DFT results

WIr<sub>2</sub>Ti in P4/mmm by PBE => volume 15 Å³/atom
InGaAsP<sub>3</sub> in P3m1 by r²SCAN => volume 23 Å³/atom
sodium hexafluorochromate(III) (Na<sub>3</sub>CrF<sub>6</sub>) in R3 by r²SCAN+U => volume 13 Å³/atom [lab value: Na3CrF6 (P21/c): volume = 12.39 Å³/atom (diffraction)]
CuRu<sub>3</sub>Al<sub>2</sub> in P-3m1 by PET-OMAD-S (machine-learned potential) => volume 13 Å³/atom
Hf<sub>2</sub>TaO<sub>2</sub>N<sub>3</sub> in Cmcm by r²SCAN => volume 13 Å³/atom
AuCu3-type ScPd<sub>3</sub> by WC => volume 15 Å³/atom [lab value: volume = 15.50 Å³/atom (diffraction)]
NaRa<sub>4</sub> in I4/m by r²SCAN => volume 68 Å³/atom
La3Sb in Pm-3m by r²SCAN+rVV10 => volume 31 Å³/atom
NiRhAl in P3m1 by PBEsol => volume 13 Å³/atom
CaLu2HfO6 in P-1 by r²SCANh => volume 13 Å³/atom
Al3P2N in Imm2 by PET-MAD-S 1.6 (machine-learned potential) => volume 17 Å³/atom
Na<sub>2</sub>LiBe<sub>2</sub>F<sub>7</sub> in P-42<sub>1</sub>m by r²SCAN => volume 11 Å³/atom [lab value: volume = 11.63 Å³/atom (diffraction)]
HfTi<sub>3</sub>O<sub>8</sub> in Immm, +1.5% uniaxial strain along [010] by PBE => volume 11 Å³/atom
TlSiTe2 in C2/m, no spin by r²SCAN => volume 36 Å³/atom
CuMn2ScSe4 in P42/nmc by PBE => volume 28 Å³/atom
Co<sub>2</sub>Ge<sub>3</sub>O<sub>8</sub> in R-3m by r²SCAN+U => volume 11 Å³/atom
B2 AuZn, +1% uniaxial strain along [111] by PBE => volume 16 Å³/atom [lab value: unstrained AuZn (Pm-3m): volume = 15.58 Å³/atom (diffraction)]
SrRh6As4 in P-6m2 by PBE => volume 16 Å³/atom [lab value: volume = 15.66 Å³/atom (diffraction)]
Rb<sub>2</sub>CuTaS<sub>4</sub> in Fddd by r²SCAN => volume 28 Å³/atom [lab value: volume = 28.19 Å³/atom (diffraction)]
SrCu in P6/mmm by r²SCAN => volume 33 Å³/atom
ZrNb<sub>2</sub> in Fd-3m by r²SCAN => volume 20 Å³/atom
NaLiHg<sub>2</sub>Cl<sub>6</sub> in Pmc2<sub>1</sub> by r²SCAN+rVV10 => volume 24 Å³/atom
ZrBe<sub>2</sub> in P6/mmm by r²SCAN => volume 14 Å³/atom
ScRu2NbTe2 in P-4m2 by r²SCAN => volume 20 Å³/atom